## Sm3BiO7 (space group Cmcm)
r2SCAN results
formation energy per atom: -2.93 eV per atom

## Y<sub>3</sub>ZnN (space group #221), (210) surface, top layer half a plane of YZn, then Y<sub>2</sub>N
r2SCAN results
average surface stress (f<sub>xx</sub> + f<sub>yy</sub>)/2 (positive in tension): 1.3 N/m

## ordered VSe<sub>0.5</sub>S<sub>1.5</sub> (space group #6)
r2SCAN with spin–orbit coupling results
magnetic anisotropy constant K: 0.19 MJ/m³
magnetic anisotropy ΔE: 0.064 meV per magnetic atom
μ₀H_K: 2.2 T
hardness parameter κ: 2.22
upper bound on (BH)_max: 9 kJ/m³
spin magnetization: 0.22 T

## InGa3P3Sb (space group R3m)
LDA results
lowest zone-centre optic mode frequency (negative when imaginary): 44.47 cm-1

## MnNi15Zn4 (space group P4/mmm), (100) surface
r2SCAN results
surface formation energy: 2.20 J m⁻²

## RuB2-type OsB<sub>2</sub>
r2SCAN with spin–orbit coupling results
remark: The undoped crystal's own electrons and holes change the coefficient by 10 μV/K or more up to 10²¹ per cm³ at 300 K, up to 10²¹ at 600 K and up to 10²¹ at 900 K, and the second set's often at heavier doping and lower temperature too. Those values, of which some even have their sign reversed, hang on the overlap, and on giving electrons and holes the same relaxation time. r2SCAN can close a real gap. HSE06 gives these bands no gap
Seebeck coefficient S (undoped, DOS scattering, 300 K): 3 μV K⁻¹
Seebeck coefficient S (undoped, DOS scattering, 600 K): 7 μV K⁻¹
Seebeck coefficient S (undoped, DOS scattering, 900 K): 11 μV K⁻¹

## ordered FeSe<sub>0.5</sub>S<sub>1.5</sub> (space group #6)
r2SCAN results
powder d<sub>eff</sub>: 20.5 pm/V
max. d<sub>SHG</sub> (all polarizations parallel): 37.5 pm/V
Miller δ: 0.006 pm/V

## CaCu<sub>2</sub>Ge<sub>2</sub> (space group #139)
r2SCAN results
K<sub>0</sub>: 88 GPa

## SrMgSbF (space group #166)
r2SCAN+rVV10 results
K<sub>0</sub>: 46 GPa

## Li<sub>7</sub>TaO<sub>6</sub> (space group #146), substitutional erbium on the lithium site (Er<sub>Li</sub>), at (0, 0, 0), Wyckoff 3a
r2SCAN with HSE06 band edges results
remark: further charges may be stable
FWHM at room temperature of the luminescence from hole capture by a centre of charge +1: 0.77 eV

## CoCrTe<sub>4</sub> (space group #10)
r2SCAN+rVV10 results
exfoliation energy per unit area: 29.1 meV Å⁻²
per-atom exfoliation energy: 122 meV atom⁻¹
exfoliation energy E<sub>exf</sub> with the layer frozen at its bulk geometry: 40.5 meV Å⁻²
monolayer density of states at the Fermi level: 0.41 per eV per atom
Φ<sub>monolayer</sub>: 5.28 eV

## LaPd<sub>2</sub>Al<sub>2</sub> (space group #139)
r2SCAN results
wavelength at the reflectance minimum: 400 nm
R at the reflectance dip: 36 %

## ordered Ge<sub>0.25</sub>Si<sub>0.75</sub> (space group #10)
r2SCAN results
remark: without LO-TO splitting
highest optical phonon frequency at Γ: 503 cm-1
expt.: Ge0.25Si0.75 (diamond-type random alloy, Fd-3m): highest zone-centre phonon 502 cm⁻¹ (film, 300 K, Raman scattering)

## ZnGaON (space group #29), substitutional silicon on the gallium site (Si<sub>Ga</sub>)
DD-RSH-CAM results
remark: further charges may be stable
(+/0) thermodynamic transition level above the valence band edge: 3.39 eV
donor ionization energy (+/0): 0.03 eV

## ordered MgBr<sub>0.5</sub>Cl<sub>1.5</sub> (space group #166), substitutional scandium on the magnesium site (Sc<sub>Mg</sub>), site multiplicity 9, Wyckoff letter e, coordinates 0.5 0 0
r2SCAN+rVV10 with HSE06 band edges results
(+/0) thermodynamic transition level above the valence band edge: 4.28 eV
donor ionization energy (+/0): 2.24 eV

## Ag<sub>2</sub>PtMoTe<sub>6</sub> (space group #162)
r2SCAN+rVV10 results
formation energy per atom: -0.02 eV per atom